According to evGW0@r2SCAN, Th3P4-type Ti3N4 (I-43d) has a calculated VBM–CBM gap of 0.88 eV. Measurements on Ti3N4 (phase not stated) find an optical gap of 0.93 eV.
According to r2SCAN+rVV10, KZnInBr4 (P2_1/m, No. 11) has a calculated VBM–CBM gap of 3.50 eV.
At the HSE06 level, K2RhO2F (P-3m1, No. 164) shows a calculated VBM–CBM gap of 3.23 eV.
According to HSE06, InY2Pd3 (P4/mmm, No. 123) has a calculated VBM–CBM gap of 0.00 eV.
At the LDA level, Sb4Te4I3Cl (Cm, No. 8) shows a calculated VBM–CBM gap of 0.55 eV.
At the r2SCAN level, VMnAs2 (Pnnm, No. 58) shows a calculated VBM–CBM gap of 0.00 eV.
According to HSE06, SiGeS4 (C2, No. 5) has a calculated VBM–CBM gap of 4.00 eV.
At the PBE0 level, InGa2AlAs4 (P3m1, No. 156) shows a calculated VBM–CBM gap of 1.74 eV.
According to PBEsol, LaMn2SiN (Cmcm, No. 63) has a calculated VBM–CBM gap of 0.00 eV.
At the PBEsol level, SrHg (Pm-3m) shows a calculated VBM–CBM gap of 0.00 eV.
At the HSE06 level, TeSe2 (C2) shows a calculated VBM–CBM gap of 1.17 eV.
According to r2SCAN, Sc3ThZrCN4 (Cm, No. 8) has a calculated VBM–CBM gap of 0.00 eV.
According to HSEsol, YIrGe2 (Cmcm, No. 63) has a calculated VBM–CBM gap of 0.00 eV.
According to revM06, BeCdZn2Te4 (R3m, No. 160) has a calculated VBM–CBM gap of 3.56 eV.
According to r2SCANh, PtSbP (P213) has a calculated VBM–CBM gap of 0.87 eV.
At the B3LYP level, Na2SiO3 (Cmc2_1, No. 36) shows a calculated VBM–CBM gap of 5.95 eV.
According to HSE06, Ba2UBe2As4 (C2/m, No. 12) has a calculated VBM–CBM gap of 0.00 eV.
At the HSE06 level, Sr3N2 (Ia-3, No. 206) shows a calculated VBM–CBM gap of 1.21 eV.
At the r2SCAN level, ScSbSe (P4/nmm, No. 129) shows a calculated VBM–CBM gap of 0.00 eV.
According to r2SCAN+rVV10, K2P3 (Fmmm) has a calculated VBM–CBM gap of 0.87 eV.
At the HSE06 level, C14H18CuN4O14 (P-1) shows a calculated VBM–CBM gap of 4.38 eV.
According to PBEsol, a (10-10)-oriented surface of Y3As2Bi (P-3m1, No. 164) (14.3 Å film) has a calculated VBM–CBM gap of 0.00 eV.
According to HSE06, ZrVW (Imma) has a calculated VBM–CBM gap of 0.00 eV.
According to HSE06, Ge6MoWCo4 (I4/mmm, No. 139) has a calculated VBM–CBM gap of 0.00 eV.
According to SCAN0, wurtzite-kesterite Ag2ZnSiS4 (+3% uniaxial strain along [010], other dimensions held) has a calculated VBM–CBM gap of 3.79 eV. In experiments on unstrained Ag2ZnSiS4 (Pc), the optical gap is 3.28 eV.
According to HSE06, SnPbTe2 (P4/mmm, No. 123) (3 + 3 superlattice) has a calculated VBM–CBM gap of 0.53 eV.
At the HSE06+D3(BJ) level, a sheet of SnAsSe3 (two layers, parallel, Se over Se) shows a calculated VBM–CBM gap of 0.00 eV.
At the LDA level, KGa6 (Pm-3m) shows a calculated VBM–CBM gap of 0.00 eV.
According to HSE06, GeSe2 (Fdd2) has a calculated VBM–CBM gap of 2.56 eV. When GeSe2 (amorphous) is measured, the optical gap is 2.18 eV (298 K, Tauc gap).
According to HSE06, NbO2F (P2_12_12_1, No. 19) has a calculated VBM–CBM gap of 4.37 eV. In experiments on NbO2F (alloy, Pm-3m), the band gap is 3.29 eV (UV-vis diffuse reflectance).
According to r2SCAN, RbLiSi2O5 (P2_1, No. 4) has a calculated VBM–CBM gap of 5.53 eV.
According to r2SCAN+rVV10, YBiOS2 (P4/nmm, No. 129) has a calculated VBM–CBM gap of 0.91 eV.